Cu7Si (Fm-3m) by r²SCAN -> mean Bader basin volume (Cu) 11.3 Å³, mean Bader basin volume (Si) 13.3 Å³
winstanleyite (titanium tellurite) by r²SCAN -> shear modulus 45.7 GPa, Young's modulus 98.0 GPa, Poisson ratio 0.07, density 5.48 g/cm³, hydrostatic bulk modulus 38.3 GPa, universal anisotropy index 0.11; vs experiment: density 5.57 g/cm³ (winstanleyite, measured specific gravity)
ErCuS2 (Pnma, #62), Mg_Cu defect, at the allowed chemical potentials that minimize its formation energy by r²SCAN with HSE06 band edges -> formation energy with Fermi level at valence band top (charge +1) -0.20 eV, formation energy with Fermi level at valence band top (charge 0) 2.41 eV
Li2ZnSiSe4 (I-42m, #121) by r²SCAN+rVV10 -> density 3.98 g/cm³, energy above competing phases 23 meV/atom, cohesive energy 3.52 eV/atom
Ca2Ni (Pnma, #62) by r²SCAN+rVV10 (remark: metallic, and in good metals electrons carry most of the heat) -> bulk over shear modulus 1.83, longitudinal sound speed 4.09 km/s, transverse sound speed 2.30 km/s, mean sound speed 2.56 km/s, Debye temperature 249 K, minimum lattice thermal conductivity 0.52 W/(m K)
ordered MgSe0.5S1.5 (Pm, #6) by HSE06 (remark: doubtful) -> hole mass (harmonic mean over directions) 0.617 m_e
cubic Mn3Ga (Fm-3m, #225), under biaxial strain of +2% in the (111) plane by PBEsol+DMFT -> largest lasting moment of a d shell in the paramagnet 2.403 μB, largest instantaneous moment of a d shell 2.892 μB
MnF2 (100)/SiGe (110) interface by r²SCAN+rVV10 with HSE06 band edges -> valence offset (film less substrate) -2.80 eV, conduction offset (film less substrate) 1.01 eV
VSn2TaTe7Se (Pm, #6), 8 GPa by r²SCAN+D3(BJ) -> density of states within about 0.4 eV of the Fermi level 0.437 states/eV per atom
LaNiCuGa (R3m, #160) by r²SCAN -> density of states within about 0.2 eV of the Fermi level 0.662 states/eV per atom, mean Fermi velocity 4.119 10⁵ m/s
Fe3Ru on amorphous Al2O3 by r²SCAN with HSE06 band edges (remark: a learned potential made the glass; doubtful) -> hole barrier 3.76 eV
C20H14N4 (P-1, #2) by r²SCAN+rVV10 -> mean Bader charge (C) 0.20 e, mean Bader charge (H) 0.09 e, mean Bader charge (N) -1.32 e
Al2GeS (I-42d, #122) by r²SCAN -> powder d 28.8 pm/V, largest d with pump and harmonic polarised alike 39.4 pm/V, Miller ratio 0.058 pm/V
Y2Ir5InB2 (P4/mbm) by r²SCAN -> plasma frequency 2.22 eV, rms Fermi velocity 3.46 ×10⁵ m/s, resistivity times mean free path 37.5 ×10⁻¹⁶ Ω m², lowest plasma frequency 1.88 eV, highest plasma frequency 2.77 eV, resistivity times mean free path along best axis 22.6 ×10⁻¹⁶ Ω m²
Ba2MgSi2O7 (P-421m) by r²SCAN -> highest mode slope 9.2 cm-1/GPa, highest mode Gruneisen parameter 0.84, least Gruneisen parameter of modes from 50 cm-1 0.14, bulk modulus 90 GPa; vs experiment: Ba2MgSi2O7 (C2/c): bulk modulus 85 GPa (high-pressure synchrotron X-ray diffraction)
K2CeO3 (C2/m, #12) by r²SCAN -> formation energy -2.64 eV per atom
K2BaSiTe4 (I-42m, #121) by r²SCAN+rVV10 shifted to the HSE06 gap -> refractive index at 589 nm (across c) 2.62, refractive index at 589 nm (along c) 2.70
Sr6CaMg2 (C2/m, #12) by r²SCAN -> elastic constant (C44) 7.8 GPa, elastic constant (C55) 8.2 GPa, elastic constant (C66) 12.1 GPa, elastic constant (C15) -5.6 GPa, elastic constant (C25) 1.9 GPa, elastic constant (C35) 3.8 GPa
KTaBr3Cl3 (R3m) by r²SCAN+SOC -> r2SCAN gap with the coupling 2.06 eV
Tl2HgGeBr6 (R3, #146), Pt_Tl defect (site 1 of 2), sublattice concentration 1/6 by HSE06 (remark: doubtful) -> computed widest gap near the Fermi level 1.411 eV
ScPdSn (P63mc) by LDA (remark: doubtful) -> density of states within about 0.2 eV of the Fermi level 0.827 states/eV per atom
Al (110)/NiAl (110) by r²SCAN+rVV10 -> work of separation 2.98 J/m², shortest distance across 2.44 Å, contact potential -0.645 eV
CaSc2MoO6 (P1, #1) by HSE06 -> computed band gap 2.01 eV
In4Ga2Sb5As (P3m1, #156) by r²SCAN -> lowest optical phonon at the zone centre (negative if imaginary) 25.32 cm⁻¹, mean lattice thermal conductivity at 300 K 10.50 W/(m K), lattice thermal conductivity across the c axis at 300 K 11.71 W/(m K), mean lattice thermal conductivity at 300 K with a single isotope of each element 10.57 W/(m K)